Computed values

With WC, we obtain for Bi2LaFeO6 [R3, #146] (remark: doubtful: it includes the strain energy of another functional's geometry) an alloy formation enthalpy from the R3c parent compounds BiFeO3 and BiLaO3 of 62.38 meV per atom.

Experiment gives GdRh (phase not stated) a saturation moment per atom of 3.3 μB (4.2 K). With r2SCAN, we obtain for GdRh [Pm-3m, #221] a maximum on-site magnetic moment of 7.08 Bohr magnetons, a magnetisation μ_0M of 1.98 T, a modulus of the electron spin polarization P(E_F) of 1 % and an energetic preference for ferromagnetism over the lowest-lying alternative ordering of 12.2 meV per magnetic atom.

Calculations on Sr4C2Cl5 [Immm, #71] with r2SCAN+rVV10 yield a D_calc of 3.23 g/cc, an energy relative to competing phases of 55 meV per atom, an atomization energy per atom of 4.73 eV atom⁻¹ and an electronic density of states at the Fermi level N(E_F) of 0.17 per eV per atom.

With PBEsol, we obtain for CaCN2 [R-3m] a lowest optical-branch frequency at the BZ center (negative for an imaginary mode) of 249.1 cm-1, an average lattice thermal conductivity at room temperature of 16.10 W/mK, a 300 K lattice thermal conductivity (LTC) transverse to the c axis of 15.73 W/mK, a c-axis κ_lat at room temperature of 16.83 W/mK and a lattice thermal conductivity (κ_xx + κ_yy + κ_zz)/3 at room temperature with one isotope per element of 16.31 W/mK.

Experimentally, Cs2PdF6 (Fm-3m) has a volume of 20.25 Å³/atom (diffraction). With r2SCAN+rVV10, we obtain for Cs2PdF6 [Fm-3m, #225] an atomic volume of 19.4 Å3/atom.

With r2SCAN, we obtain for LaMoN3 [R3c] an atomic volume of 13.1 Å3/atom.

Calculations on cubic boron arsenide (at 5 GPa) with revPBE yield an electron effective mass of 0.29 m_e.

Calculations on B2 ruthenium aluminide [Pm-3m, #221] (+2.4% biaxial strain in the (001) plane, other dimensions held) with PBEsol (remark: without LO-TO splitting) yield a highest optical phonon frequency at Γ of 293 cm-1.

Calculations on Li4CuZnO4 [Imm2, #44] with r2SCAN yield a D_calc of 3.89 g/cc, an energy relative to competing phases of 67 meV per atom and an atomization energy per atom of 3.95 eV atom⁻¹.

With r2SCAN, we obtain for LuBe2 [Fd-3m, #227] a shear elastic modulus of 66.7 GPa and a Young's modulus of 158 GPa.

With r2SCAN, we obtain for Cu2O(OH)F [Cc] a D_calc of 3.99 g/cc and an atomization energy per atom of 3.82 eV atom⁻¹.

With r2SCAN+rVV10, we obtain for BaTiTe3 [Pnma, #62] a D_calc of 5.99 g/cc, an energy relative to competing phases of 40 meV per atom, an atomization energy per atom of 4.23 eV atom⁻¹ and an electronic density of states at the Fermi level N(E_F) of 0.139 per eV per atom.

With LDA, we obtain for AgBrCl [P-1] a D_calc of 5.22 g/cc and an electronic density of states at the Fermi level N(E_F) of 0.61 per eV per atom.

With r2SCAN, we obtain for YP2 [Pnma, #62] a D_calc of 4.39 g/cc, an atomization energy per atom of 4.68 eV atom⁻¹ and an electronic density of states at the Fermi level N(E_F) of 0.433 per eV per atom.

With r2SCAN, we obtain for ThRhAl2 [Cmcm, #63] a D_calc of 8.20 g/cc, an energy relative to competing phases of 44 meV per atom, an atomization energy per atom of 5.45 eV atom⁻¹ and an electronic density of states at the Fermi level N(E_F) of 0.62 per eV per atom.

Calculations on NaGaSi2N4 [I-4] with r2SCAN+rVV10 yield a D_calc of 4.04 g/cc, an energy relative to competing phases of 159 meV per atom and an atomization energy per atom of 5.10 eV atom⁻¹.

Calculations on tetragonal SiS2 [I-42d] with AM05 yield a directional harmonic mean hole mass ⟨1/m_h*⟩⁻¹ of 1.022 m_e.

With PBEsol, we obtain for CsK3F4 [Pm-3m] a calculated E_g of 5.01 eV.

With PBEsol, we obtain for GaBPSb [P3m1] (+1% biaxial strain in the (0001) plane) a lowest optical-branch frequency at the BZ center (negative for an imaginary mode) of 72.86 cm-1, an average lattice thermal conductivity at room temperature of 63.99 W/mK, a 300 K lattice thermal conductivity (LTC) transverse to the c axis of 69.99 W/mK, a c-axis κ_lat at room temperature of 51.99 W/mK and a lattice thermal conductivity (κ_xx + κ_yy + κ_zz)/3 at room temperature with one isotope per element of 67.35 W/mK.

Measurements on VP2O7 (P21) find a volume of 12.38 Å³/atom (diffraction). With r2SCAN+U, we obtain for VP2O7 [P21, #4] an atomic volume of 12.6 Å3/atom.

With r2SCAN, we obtain for Ni2GaO4 [Fd-3m, #227] a D_calc of 6.07 g/cc, an energy relative to competing phases of 15 meV per atom, an atomization energy per atom of 4.84 eV atom⁻¹ and an electronic density of states at the Fermi level N(E_F) of 0.45 per eV per atom.

In experiments on LiLa4CuO8 (Cmmm), the volume is 12.96 Å³/atom (diffraction). Calculations on LiLa4CuO8 [Cmmm, #65] with HSE06 yield an atomic volume of 12.9 Å3/atom.

Calculations on Ac3BiSe3 [R3c, #161] (start: r²SCAN) with GW (G0W0 from r2SCAN) yield a calculated E_g of 1.35 eV.

Experimentally, WTe2 (Pmn21) has a formation enthalpy of -38 kJ/mol (single crystal, 298.15 K, fluorine combustion calorimetry). Calculations on 2H-tungsten ditelluride (no spin) with r2SCAN+rVV10 yield a ΔH_f of -0.08 eV atom⁻¹.

As measured, CsAs (P-62m) has a volume of 37.44 Å³/atom (diffraction). With r2SCAN+rVV10, we obtain for CsAs [P212121, #19] an atomic volume of 37.6 Å3/atom.

With r2SCAN, we obtain for TiNbC [P3m1] a lowest optical-branch frequency at the BZ center (negative for an imaginary mode) of 170.0 cm-1.

With LDA, we obtain for Ru2CuAl [I-4m2] (on the lattice of Ag2CuAl) a density of states within about 0.2 eV of the Fermi energy of 1.010 states/eV per atom and a mean Fermi speed of 2.347 10⁵ m/s.

Measurements on unstrained PbSe (Fm-3m) find a volume of 28.45 Å³/atom (120 K, diffraction). With PBEsol+SOC, we obtain for rock-salt PbSe [Fm-3m] (-2.4% biaxial strain in the (001) plane) an atomic volume of 26.9 Å3/atom.

In the lab, Pt (Fm-3m) at ambient pressure shows a volume of 15.08 Å³/atom (diffraction). Calculations on platinum [Fm-3m, #225] (at 6 GPa) with GFN1-xTB (tight binding) yield an atomic volume of 16.8 Å3/atom.

When SiO2 (P3121) is measured, the volume is 12.62 Å³/atom (diffraction). With PET-OMAD-S (machine-learned potential), we obtain for beta-cristobalite silica [I-42d, #122] an atomic volume of 15.2 Å3/atom.

With PBEsol, we obtain for ordered Cs0.25Rb0.75H [Pm-3m, #221] (+1.5% uniaxial strain along [110], other dimensions held) a strain energy of 0.343 meV per atom and a uniaxial stress (+ tensile, − compressive) of 0.329 GPa.

Calculations on Sr2FeRuO6 [C2/m, #12] with r2SCAN yield a ΔH_f of -2.17 eV atom⁻¹.